compound & space group & case & functional & remark & result & experiment \\
\hline
GeSi2N4 & P21/m & - & HSE06 & - & formation energy -0.81 eV/atom & - \\
Mo4S4SeTe3 & Cm & -1.6% biaxial strain in the (100) plane & SevenNet-l3i5+D3(BJ) (machine-learned potential) & - & energy relative to the unstrained cell 5.962 meV/atom; mean in-plane stress, positive in tension -3.036 GPa & - \\
MgZnSe$_4$C$_4$N$_4$ & R3 & - & r²SCAN & - & volume 22.5 Å³/atom & - \\
Al$_{12}$Mo & Im$\bar{3}$ & - & GGA-PBEsol & - & mean linear thermal expansion at 300 K in the full quasi-harmonic approximation by PBEsol 13.8 10⁻⁶/K; share of the other modes' expansion at 300 K that stiffening modes cancel, by PBEsol 0.0 % & - \\
half-Heusler PdTiGe & - & - & r²SCAN & - & density 7.28 g/cm³; energy above competing phases 64 meV/atom; cohesive energy 4.89 eV/atom & - \\
Cu$_2$CoTi & P4mm & - & MACE-MPA-0 (machine-learned potential) & - & lowest optical phonon at the zone centre (negative if imaginary) 140.7 cm⁻¹ & - \\
MgCNi3 & Pm-3m & -1% biaxial strain in the (001) plane & GGA-PBEsol & - & lowest optical phonon at the zone centre (negative if imaginary) 124.4 cm⁻¹ & - \\
IrSCl3 & P21 & - & r2SCAN+rVV10 & - & exfoliation energy 10.5 meV/Å² & - \\
Zr3O & R-3c & - & PBEsol, quasi-harmonic to first order & - & mean linear thermal expansion at 300 K by PBEsol 6.7 10⁻⁶/K; mean linear thermal expansion from 300 to 1000 K by PBEsol 7.4 10⁻⁶/K; mean Grüneisen parameter at 300 K by PBEsol 1.31 & - \\
Mo$_5$O$_{14}$Cl$_2$ & Cm & - & r²SCAN & - & net magnetic moment 0.00 μB/atom & - \\
rock-salt cesium fluoride & Fm$\bar{3}$m & under 6 GPa pressure & LDA & - & mean electron effective mass 0.52 m_e & - \\
platinum monosulfide (PtS) & P4$_2$/mmc & -1% equibiaxial strain in (001) & GFN1-xTB (tight binding) & doubtful: it relaxed to a cell whose proportions differ from the given one's by over 8% & volume 18.5 Å³/atom & unstrained PtS (P42/mmc): volume = 18.36 Å³/atom (diffraction) \\
SrZnPH & P4/nmm & - & HSE06 & - & net magnetic moment 0.00 μB/atom & - \\
Na$_2$SiAs$_2$ & Ibam & - & DD-r2SCANH with spin-orbit coupling & - & calculated band gap 1.63 eV & - \\
−1.5% strained Pt$_3$Ge/Ru(0001) surface at 250 °C & - & - & RPBE harmonic vibrations & - & M-CO stretch of atop CO 438 cm⁻¹; C-O stretch of atop CO 2063 cm⁻¹ & - \\
double perovskite barium indium tantalate & - & - & r²SCAN & - & calculated least direct gap 4.85 eV & - \\
tetragonal thallium indium diselenide & - & - & HSE06 & - & calculated least direct gap 1.24 eV; density 6.80 g/cm³; energy above competing phases -49 meV/atom & smallest direct gap = 1.36 eV (TlSe type, single crystal, forbidden direct transition fit, optical absorption), density = 7.18 g/cm³ (tetragonal, single crystal, 293 K) \\
Zn$_4$MgO$_5$ & I$\bar{4}$m2 & under uniaxial strain of -1.5% in the [001] direction & r²SCAN & - & energy relative to the unstrained cell 0.456 meV/atom; uniaxial stress, positive in tension -0.735 GPa & - \\
germylrubidium (RbGeH$_3$) & R3m & - & r2SCAN, from the elastic constants & - & longitudinal sound speed of a polycrystal 2.22 km/s; shear sound speed of a polycrystal 0.93 km/s & - \\
lithium zinc phosphide (LiZnP) & P6$_3$mc & - & r²SCAN & - & density 3.82 g/cm³; energy above competing phases 42 meV/atom; cohesive energy 2.76 eV/atom & - \\
Cd$_2$As$_3$I & C2/c & - & r2SCAN+rVV10, averaged at 300 K & - & mean hole mass 0.66 mₑ & - \\
VMgAs$_2$ & P6$_3$/mmc & - & GGA-PBEsol & doubtful: it includes the strain energy of another functional's geometry & formation energy -0.35 eV/atom & - \\
fcc barium metal & - & - & GGA-PBE & - & volume 63.9 Å³/atom & Ba (Im-3m): volume = 63.44 Å³/atom (300 K, diffraction) \\
Li2ZnB2O5 & Cm & - & HSE06 & - & calculated least direct gap 5.98 eV & - \\
YRbTe$_2$ & R$\bar{3}$m & - & HSE06 & - & calculated band gap 2.08 eV & - \\
Hg2SSe & P3m1 & (11-20) surface, 8.5 Å film & GGA-PBEsol & - & surface ionization energy 5.53 eV & - \\
GaFeMn & P$\bar{3}$m1 & - & GGA-PBE & - & largest atomic moment 2.87 μB; magnetisation 0.12 T; size of the spin polarisation at Fermi level 27 %; lead of parallel spins over the best other order -118 meV per magnetic atom & - \\
AlBaGeH & P3m1 & under uniaxial strain of +0.8% in the [0001] direction & SevenNet-0 (machine-learned potential) & - & volume 22.2 Å³/atom & unstrained AlBaGeH (P3m1): volume = 21.32 Å³/atom (300 K, diffraction) \\
Al$_3$Sc$_3$YN$_7$ & I4mm & - & MACE-MPA-0 (machine-learned potential) & - & lowest optical phonon at the zone centre (negative if imaginary) -251.7 cm⁻¹ & - \\
nickel monoboride (NiB) & Cmcm & under 3 GPa pressure & GGA-PBEsol & - & volume 7.8 Å³/atom & NiB (Cmcm) at ambient pressure: volume = 8.02 Å³/atom (diffraction) \\
silver subfluoride (Ag$_2$F) & P$\bar{3}$m1 & - & r2SCAN+rVV10 & - & spin polarisation of the current, negative for the minority spin 0.0 %; root-mean-square Fermi velocity 10.87 10⁵ m/s; lowest plasma frequency of any direction 2.34 eV; resistivity times mean free path 23.2 10⁻¹⁶ Ω m²; resistivity times mean free path, along the best axis 16.8 10⁻¹⁶ Ω m²; resistivity times mean free path, along the worst axis 95.6 10⁻¹⁶ Ω m² & - \\
orthorhombic lanthanum chromium oxide & - & - & r2SCAN+U & - & volume 11.8 Å³/atom & volume = 11.77 Å³/atom (diffraction) \\